Simulation summary

| Compound | Symmetry | Functional | Result | experiment |
|---|---|---|---|---|
| YGa3 | Pm-3m | PET-OMAD-S (machine-learned potential) | lowest q = 0 optical phonon frequency ν_opt (minus sign if imaginary) 86.27 cm⁻¹; mean coefficient of linear thermal expansion at room temperature 4.823 ×10⁻⁶ K⁻¹; Gruneisen gamma at room temperature 0.515; C_p(300 K) 96.60 J/(mol K); third-law entropy at 298.15 K 157.16 J/(mol K) | - |
| PtSi | No. 129 | PET-OMAD-S (machine-learned potential) | lowest q = 0 optical phonon frequency ν_opt (minus sign if imaginary) 103.0 cm⁻¹; mean coefficient of linear thermal expansion at room temperature 8.988 ×10⁻⁶ K⁻¹; CTE perpendicular to c at room temperature 7.521 ×10⁻⁶ K⁻¹; linear thermal expansivity along c at room temperature 11.92 ×10⁻⁶ K⁻¹; Gruneisen gamma at room temperature 1.974; C_p(300 K) 46.16 J/(mol K) | PtSi (Pnma): linear thermal expansion coefficient = 14 10⁻⁶/K (298 K), linear thermal expansion coefficient = 12.9 10⁻⁶/K (along c, from room temperature to about 950 K, by x-ray diffraction, on a powder) |
| RhPt3 | No. 123 | PBEsol | lowest q = 0 optical phonon frequency ν_opt (minus sign if imaginary) 84.59 cm⁻¹; mean coefficient of linear thermal expansion at room temperature 8.056 ×10⁻⁶ K⁻¹; Gruneisen gamma at room temperature 2.467; C_p(300 K) 102.48 J/(mol K); third-law entropy at 298.15 K 153.68 J/(mol K) | - |
| SnSi5C6 | No. 21 | PBEsol | lowest q = 0 optical phonon frequency ν_opt (minus sign if imaginary) 193.0 cm⁻¹; ε_∞ (isotropic average) 7.676; mean coefficient of linear thermal expansion at room temperature 2.659 ×10⁻⁶ K⁻¹; Gruneisen gamma at room temperature 0.752; C_p(300 K) 175.1 J/(mol K); third-law entropy at 298.15 K 124.1 J/(mol K) | - |
| Zr3Te | No. 223 | r2SCAN | lowest q = 0 optical phonon frequency ν_opt (minus sign if imaginary) 91.37 cm⁻¹; mean coefficient of linear thermal expansion at room temperature 12.17 ×10⁻⁶ K⁻¹; Gruneisen gamma at room temperature 2.016; C_p(300 K) 102.28 J/(mol K); third-law entropy at 298.15 K 163.20 J/(mol K) | - |
| BaAgSb | No. 187 | r2SCAN | lowest q = 0 optical phonon frequency ν_opt (minus sign if imaginary) 67.08 cm⁻¹; mean coefficient of linear thermal expansion at room temperature 15.59 ×10⁻⁶ K⁻¹; CTE perpendicular to c at room temperature 13.04 ×10⁻⁶ K⁻¹; linear thermal expansivity along c at room temperature 20.70 ×10⁻⁶ K⁻¹; Gruneisen gamma at room temperature 1.552; C_p(300 K) 75.27 J/(mol K) | - |
| Sr2Rh | Fm-3m | PBEsol | lowest q = 0 optical phonon frequency ν_opt (minus sign if imaginary) 102.0 cm⁻¹; mean coefficient of linear thermal expansion at room temperature 18.72 ×10⁻⁶ K⁻¹; Gruneisen gamma at room temperature 1.452; C_p(300 K) 77.13 J/(mol K); third-law entropy at 298.15 K 147.03 J/(mol K) | - |
| SnSi7 | R3 | PET-OMAD-S (machine-learned potential) | lowest q = 0 optical phonon frequency ν_opt (minus sign if imaginary) 66.49 cm⁻¹; mean coefficient of linear thermal expansion at room temperature 4.366 ×10⁻⁶ K⁻¹; Gruneisen gamma at room temperature 0.501; C_p(300 K) 170.64 J/(mol K); third-law entropy at 298.15 K 203.92 J/(mol K) | - |
| MgTiRhGa | F-43m | PET-OMAD-S (machine-learned potential) | lowest q = 0 optical phonon frequency ν_opt (minus sign if imaginary) 158.6 cm⁻¹; mean coefficient of linear thermal expansion at room temperature 12.26 ×10⁻⁶ K⁻¹; Gruneisen gamma at room temperature 1.909; C_p(300 K) 93.36 J/(mol K); third-law entropy at 298.15 K 120.16 J/(mol K) | - |
| TiRuAl2 | No. 187 | r2SCAN | lowest q = 0 optical phonon frequency ν_opt (minus sign if imaginary) 142.9 cm⁻¹; mean coefficient of linear thermal expansion at room temperature 8.061 ×10⁻⁶ K⁻¹; CTE perpendicular to c at room temperature 7.750 ×10⁻⁶ K⁻¹; linear thermal expansivity along c at room temperature 8.683 ×10⁻⁶ K⁻¹; Gruneisen gamma at room temperature 1.449; C_p(300 K) 91.52 J/(mol K) | - |
| MoAs2 | No. 12 | PBEsol | lowest q = 0 optical phonon frequency ν_opt (minus sign if imaginary) 138.5 cm⁻¹; mean coefficient of linear thermal expansion at room temperature 7.831 ×10⁻⁶ K⁻¹; Gruneisen gamma at room temperature 1.558; C_p(300 K) 70.89 J/(mol K); third-law entropy at 298.15 K 87.57 J/(mol K) | - |
| Mg2Ge | No. 129 | PBEsol | lowest q = 0 optical phonon frequency ν_opt (minus sign if imaginary) 102.6 cm⁻¹; mean coefficient of linear thermal expansion at room temperature 22.38 ×10⁻⁶ K⁻¹; CTE perpendicular to c at room temperature 26.94 ×10⁻⁶ K⁻¹; linear thermal expansivity along c at room temperature 13.26 ×10⁻⁶ K⁻¹; Gruneisen gamma at room temperature 1.811; C_p(300 K) 73.29 J/(mol K) | Mg2Ge (Fm-3m): linear thermal expansion coefficient = 15 10⁻⁶/K (300 K), linear thermal expansion coefficient = 15 10⁻⁶/K (300 K, quoted from Chung et al.), Grüneisen parameter = 1.38 (high-temperature value, thermal expansion), heat capacity = 16.62 cal/(mol K) (298 K) |
| SnCuGe | No. 216 | PET-OMAD-S (machine-learned potential) | lowest q = 0 optical phonon frequency ν_opt (minus sign if imaginary) 116.2 cm⁻¹; mean coefficient of linear thermal expansion at room temperature 9.966 ×10⁻⁶ K⁻¹; Gruneisen gamma at room temperature 1.095; C_p(300 K) 73.38 J/(mol K); third-law entropy at 298.15 K 127.95 J/(mol K) | - |
| ordered Ge0.75Sn0.25O2 | No. 12 | PBEsol | lowest q = 0 optical phonon frequency ν_opt (minus sign if imaginary) 134.2 cm⁻¹; mean coefficient of linear thermal expansion at room temperature 5.374 ×10⁻⁶ K⁻¹; Gruneisen gamma at room temperature 1.159; C_p(300 K) 53.79 J/(mol K); third-law entropy at 298.15 K 46.02 J/(mol K) | - |
| wolframite-type MgWO4 | No. 13 | PBEsol | lowest q = 0 optical phonon frequency ν_opt (minus sign if imaginary) 99.12 cm⁻¹; mean coefficient of linear thermal expansion at room temperature 7.086 ×10⁻⁶ K⁻¹; Gruneisen gamma at room temperature 1.111; C_p(300 K) 109.68 J/(mol K); third-law entropy at 298.15 K 102.30 J/(mol K) | linear thermal expansion coefficient = 8.26 10⁻⁶/K (along b, 303 to 873 K, high-temperature powder XRD), heat capacity = 109.14 J/(mol K) (monoclinic, 298.15 K), standard entropy = 101.17 J/(mol K) (monoclinic, 298.15 K) |
| PdCuSb2 | No. 164 | PBEsol | lowest q = 0 optical phonon frequency ν_opt (minus sign if imaginary) 93.75 cm⁻¹; mean coefficient of linear thermal expansion at room temperature 13.14 ×10⁻⁶ K⁻¹; CTE perpendicular to c at room temperature 13.87 ×10⁻⁶ K⁻¹; linear thermal expansivity along c at room temperature 11.69 ×10⁻⁶ K⁻¹; Gruneisen gamma at room temperature 1.998; C_p(300 K) 100.08 J/(mol K) | - |
| MgSO4 | No. 63 | PBEsol | lowest q = 0 optical phonon frequency ν_opt (minus sign if imaginary) 144.9 cm⁻¹; mean coefficient of linear thermal expansion at room temperature 13.27 ×10⁻⁶ K⁻¹; Gruneisen gamma at room temperature 1.098; C_p(300 K) 97.68 J/(mol K); third-law entropy at 298.15 K 91.14 J/(mol K) | linear thermal expansion coefficient = 12.5 10⁻⁶/K (300 K, neutron powder diffraction); MgSO4 (orthorhombic): standard entropy = 91.6 J/(mol K) (298 K); MgSO4 (phase not stated): heat capacity = 96.5 J/(mol K) (298 K) |
| Bi2Ir | No. 225 | r2SCAN | lowest q = 0 optical phonon frequency ν_opt (minus sign if imaginary) 114.0 cm⁻¹; mean coefficient of linear thermal expansion at room temperature 11.56 ×10⁻⁶ K⁻¹; Gruneisen gamma at room temperature 2.293; C_p(300 K) 76.41 J/(mol K); third-law entropy at 298.15 K 142.11 J/(mol K) | - |
| Mg2Cd3Te5 | I-4m2 | PBEsol | lowest q = 0 optical phonon frequency ν_opt (minus sign if imaginary) 27.92 cm⁻¹; Gruneisen gamma at room temperature 0.347; C_p(300 K) 240.2 J/(mol K); third-law entropy at 298.15 K 448.4 J/(mol K) | - |
| MoNi2 | No. 191 | PET-OMAD-S (machine-learned potential) | lowest q = 0 optical phonon frequency ν_opt (minus sign if imaginary) 115.2 cm⁻¹; mean coefficient of linear thermal expansion at room temperature 4.580 ×10⁻⁶ K⁻¹; CTE perpendicular to c at room temperature 4.716 ×10⁻⁶ K⁻¹; linear thermal expansivity along c at room temperature 4.307 ×10⁻⁶ K⁻¹; Gruneisen gamma at room temperature 1.044; C_p(300 K) 69.24 J/(mol K) | - |
| Al4PAs2Sb | No. 115 | PET-OMAD-S (machine-learned potential) | lowest q = 0 optical phonon frequency ν_opt (minus sign if imaginary) 63.90 cm⁻¹; mean coefficient of linear thermal expansion at room temperature 4.358 ×10⁻⁶ K⁻¹; Gruneisen gamma at room temperature 0.552; C_p(300 K) 176.56 J/(mol K); third-law entropy at 298.15 K 222.96 J/(mol K) | - |
| B33 HfPt | - | PET-OMAD-S (machine-learned potential) | lowest q = 0 optical phonon frequency ν_opt (minus sign if imaginary) 92.79 cm⁻¹; mean coefficient of linear thermal expansion at room temperature 8.015 ×10⁻⁶ K⁻¹; Gruneisen gamma at room temperature 1.922; C_p(300 K) 49.26 J/(mol K); third-law entropy at 298.15 K 83.78 J/(mol K) | - |
| MgSnN2 | No. 122 | PBEsol | lowest q = 0 optical phonon frequency ν_opt (minus sign if imaginary) 161.9 cm⁻¹; mean coefficient of linear thermal expansion at room temperature 4.367 ×10⁻⁶ K⁻¹; Gruneisen gamma at room temperature 0.767; C_p(300 K) 74.12 J/(mol K); third-law entropy at 298.15 K 71.28 J/(mol K) | - |
| InBPAs | P3m1 | PBEsol | lowest q = 0 optical phonon frequency ν_opt (minus sign if imaginary) 61.75 cm⁻¹; mean coefficient of linear thermal expansion at room temperature 5.148 ×10⁻⁶ K⁻¹; CTE perpendicular to c at room temperature 5.239 ×10⁻⁶ K⁻¹; linear thermal expansivity along c at room temperature 4.965 ×10⁻⁶ K⁻¹; Gruneisen gamma at room temperature 0.681; C_p(300 K) 84.28 J/(mol K) | - |